At the r2SCAN+rVV10 level, CrBaS2 [P4/nmm] shows a mass density of 4.39 g/cm³, a signed distance to the hull of all other phases (positive above) of 5 meV/atom and an E_coh of 4.70 eV/atom. Experiment gives CoCsO2 (Cmce) a Néel temperature of 423.7 K (by muon-spin relaxation). According to r2SCAN+rVV10 fit to orders, Monte Carlo, CoCsO2 [P2_12_12_1] (transition: Néel) has a T_N from exchange constants fitted to spin-configuration energies of 666 K. Experimentally, unstrained TlCl (cubic, Pm-3m) has a static permittivity of 31.9 (at 2 MHz). At the PBEsol level, TlCl (thallium monochloride) [Cmcm] ((100) in-plane biaxial strain of -0.5%) shows a static dielectric constant κ of 22.3. According to r2SCAN+U, Mn2TiO6 [C2/m] has a largest local moment of 2.65 Bohr magnetons, a magnetization of 0.00 T and a magnetic energy difference ΔE = E_other − E_FM (lowest-energy other order) of -2.7 meV per magnetic atom. At the r2SCAN level, MnTa [P4/nmm] shows a largest local moment of 3.23 Bohr magnetons, a magnetization of 0.00 T, a spin polarization ratio at the Fermi energy (absolute value) of 0.0 % and a magnetic energy difference ΔE = E_other − E_FM (lowest-energy other order) of -23 meV per magnetic atom. Experimentally, Mg2Sn (Fm-3m) has a volume of 25.80 Å³/atom (diffraction). According to r2SCAN, antifluorite dimagnesium stannide [Fm-3m] has a cell volume per atom of 25.8 Å^3/atom. At the r2SCAN+rVV10 level, TlLuHgSe3 [Cmcm] shows a heat of formation of -1.06 eV/atom. At the r2SCAN linear response level, CuNiO2 [I41/amd] shows a linear-response Curie–Weiss temperature Θ_CW of -294 K and a molecular-field Néel point from a linear-response calculation of 395 K. According to r2SCAN, PtSn3S2 [R32] has a cell volume per atom of 22.0 Å^3/atom. At the r2SCAN+rVV10 level, CuFeO(AsO4) [C2/c] shows a signed distance to the hull of all other phases (positive above) of 38 meV/atom. According to r2SCAN+U, Mo2VAlO6 [R32] has a mass density of 5.74 g/cm³ and a signed distance to the hull of all other phases (positive above) of 18 meV/atom. At the rev-vdW-DF2 level, a 2D sheet of BP (boron monophosphide) [P6_3/mmc] (3L) shows a cleaving energy of 0.38 J m⁻². According to r2SCAN+rVV10, Cr5Ag4S10 [C2/m] has a largest local moment of 2.78 Bohr magnetons, a magnetization of 0.50 T and a magnetic energy difference ΔE = E_other − E_FM (lowest-energy other order) of 4 meV per magnetic atom. At the r2SCAN level, K3(NO2)2I [C2/m] shows a heat of formation of -1.11 eV/atom. At the SevenNet-0 (machine-learned potential) level, MnPtCoFe [Pmmm] (remark: not the ground state) shows a cell volume per atom of 12.4 Å^3/atom. At the SCAN level, a 2D sheet of SnGeSe2 [Pmc2_1] (3L) shows a conduction-band effective mass of 0.37 m_0. At the PBEsol level, Zn2SeTe [R3m] shows a reciprocal of the direction-averaged inverse hole effective mass of 0.180 m_0, a Hill shear modulus of 25.90 GPa, a Hill Young's modulus E_H of 67.35 GPa, a stiffness matrix element C11 of 96.14 GPa and a stiffness matrix element C12 of 38.00 GPa. At the r2SCAN level, huntite-type HoGa3B4O12 (remark: 4f moments left out) shows a net magnetization of 0.00 μB/atom. According to r2SCAN+rVV10, BiBO3 (bismuth orthoborate) [P6_322] has a heat of formation of -2.00 eV/atom. According to r2SCAN, Pt7Na3B2 [R-3m] has a heat of formation of -0.45 eV/atom. At the LDA level, a 2D sheet of NbTaPdS6 [Cm] (2L) shows a cleaving energy of 0.32 J m⁻². According to r2SCAN, Ir3AcB2 [C2/m] has a mass density of 14.00 g/cm³, an E_coh of 6.64 eV/atom and a total density of states (TDOS) at E_F of 0.43 per eV per atom. At the r2SCAN level, AgNaSe [P4/nmm] shows a static dielectric constant κ of 19.5. At the r2SCAN+U level, Mn3La3Ca2O12 [P1] shows a mass density of 5.81 g/cm³, a signed distance to the hull of all other phases (positive above) of 28 meV/atom and a total density of states (TDOS) at E_F of 0.05 per eV per atom.